## Ta2W2Ru (I4/mmm)
M06-SX results
computed bandgap: 0.00 eV

## C3S2Ti6 (C2/m), -2% equibiaxial strain in (100)
DFT (PBEsol) results
computed bandgap: 0.00 eV

## SmCo2P2 (I4/mmm)
PBEsol+DMFT results
remark: 4f levels left out
computed bandgap: 0.00 eV

## CaIrO3-type GeMgO3, P = 8 GPa
DD-PBE0 results
computed bandgap: 6.10 eV
experiment: GeMgO3 (Pbca) at ambient pressure: optical gap = 5.68 eV (polycrystal, 295 K, diffuse reflectance)

## BrCl2Ho2N (C2/m)
hybrid DFT (HSE06) results
remark: 4f levels left out
computed bandgap: 2.85 eV

## Ba6Se3TeS2 (C2/m), -3% biaxial strain in the (001) plane, other dimensions held
hybrid DFT (HSE06) results
computed bandgap: 2.47 eV

## Se2Yb (P4/nmm)
hybrid DFT (HSE06) results
computed bandgap: 0.00 eV

## AgO2Rb3 (Ibam)
DFT (PBEsol) results
computed bandgap: 1.52 eV

## CeTe6Tl3U2 (C2/m)
hybrid DFT (HSE06) results
computed bandgap: 1.38 eV

## Be2Cl6KLi (R-3)
hybrid DFT (HSE06) results
computed bandgap: 7.26 eV

## Sn2Zn3Te5 (I-4m2)
DFT (LDA) results
computed bandgap: 0.17 eV

## N2OZr2(100) surface (I4/mmm), 10.0 Å thin film
DFT (LDA) results
computed bandgap: 1.89 eV